With rev-vdW-DF2, we obtain for tetragonal TlS (I4/mcm) a cell length a of 7.800 angstrom and a c of 6.909 angstrom. In the lab, it shows a = 7.77, c = 6.79 Å (TlSe type, normal conditions).
Calculations on Ta2Fe (P-3m1) (at 2.5 GPa) with DFT (r2SCAN) yield a cell length a of 4.404 angstrom, a c of 5.397 angstrom, a density ρ of 15.31 g cm⁻³, an average distance from each atom to its closest neighbor of 2.628 angstrom and a mean distance between the tantalum site and the 8 closest atoms of 2.701 angstrom.
Calculations on Sn4SiGe3 (Pmm2, #25) with DFT (r2SCAN) yield a cell length a of 4.290 angstrom, a lattice constant b of 4.299 angstrom, a c of 12.27 angstrom, a density ρ of 5.288 g cm⁻³ and an average distance from each atom to its closest neighbor of 2.608 angstrom.
Calculations on CsBi4Te6 (C2/m, #12) with DFT (PBE) yield a cell length a of 52.762 angstrom, a lattice constant b of 4.461 angstrom, a c of 14.731 angstrom and a crystallographic angle β of 100.66 deg. Experiment gives CsBi4Te6 (C2/m) a = 51.92, b = 4.402, c = 14.512 Å (single crystal, 293 K, single-crystal X-ray diffraction, on the paper's own axes).
With DFT (r2SCAN), we obtain for RuNiCuAl2 (P3m1, #156) (at 3 GPa) a cell length a of 3.954 angstrom, a c of 5.043 angstrom, a density ρ of 6.744 g cm⁻³, an average distance from each atom to its closest neighbor of 2.412 angstrom and a mean distance between the ruthenium site and the 11 closest atoms of 2.581 angstrom.
Calculations on B2 YAu (Pm-3m) with vdW-DF2 yield a cell length a of 3.692 angstrom. Experiment gives it a = 3.559 Å (diffraction).
Calculations on Zr4Al (I4/m) with DFT (r2SCAN) yield a cell length a of 7.088 angstrom, a c of 4.313 angstrom, a density ρ of 6.006 g cm⁻³, an average distance from each atom to its closest neighbor of 3.034 angstrom and a mean bond length at the Al site for 12-fold coordination of 3.119 angstrom.
Calculations on Li2B4O7 (I41cd) with revPBE yield a cell length a of 9.649 angstrom and a c of 11.207 angstrom. As measured, it has a = 9.477 Å.
Calculations on NaAsSe2 (Pbca, #61) with AM05 yield a cell length a of 5.825 angstrom, a lattice constant b of 24.872 angstrom and a c of 12.025 angstrom. When it is measured, a = 5.83, b = 24.27, c = 11.82 Å (diffraction, on the paper's own axes).
Calculations on a Rb-for-Ba substitution in BaAg2BiAs (P4/nmm, #129) (1 in 8) with DFT (r2SCAN) yield a cell length a of 4.734 angstrom, a c of 11.75 angstrom, a mean dopant-site bond length (CN = 17) of 3.712 angstrom and a relative change in volume per atom of 0.102 %.
Calculations on Ca10Ge16B6O51 (Pba2, #32) with DFT (r2SCAN) yield a cell length a of 15.120 angstrom, a lattice constant b of 26.385 angstrom and a c of 4.721 angstrom.
Calculations on Sb2Se3 (P21/m) with DFT (PBEsol) (remark: doubtful) yield a cell length a of 6.833 angstrom.
Calculations on InSbSe3 (Cmc2_1, #36) with r²SCAN+D3(BJ) yield a cell length a of 3.951 angstrom, a lattice constant b of 19.79 angstrom, a c of 6.823 angstrom, a density ρ of 5.894 g cm⁻³, an average distance from each atom to its closest neighbor of 2.718 angstrom and a shortest Se–neighbor distance in the first coordination shell of 2.679 angstrom. As measured, InSbSe3 (α, orthorhombic) has a density of 6.11 g/cm³ (calculated from lattice parameters).
With hybrid DFT (HSE06), we obtain for LaTaN2O (P4mm) a cell length a of 4.052 angstrom, a c of 4.121 angstrom, a density ρ of 8.928 g cm⁻³ and an average distance from each atom to its closest neighbor of 2.080 angstrom.
With DFT (r2SCAN), we obtain for Zr4Ti4CuAg3 (Cm, #8) (+1.5% biaxial strain in the (010) plane) a cell length a of 8.973 angstrom, a lattice constant b of 8.680 angstrom, a c of 6.255 angstrom, a density ρ of 6.888 g cm⁻³, an average distance from each atom to its closest neighbor of 2.814 angstrom and a shortest Zr–neighbor distance in the first coordination shell of 2.934 angstrom.
With DFT (r2SCAN), we obtain for HfV2Ta6C6 (Immm) a cell length a of 4.432 angstrom, a lattice constant b of 9.162 angstrom, a c of 9.304 angstrom, a density ρ of 12.64 g cm⁻³, an average distance from each atom to its closest neighbor of 2.108 angstrom and a shortest Hf–neighbor distance in the first coordination shell of 2.210 angstrom.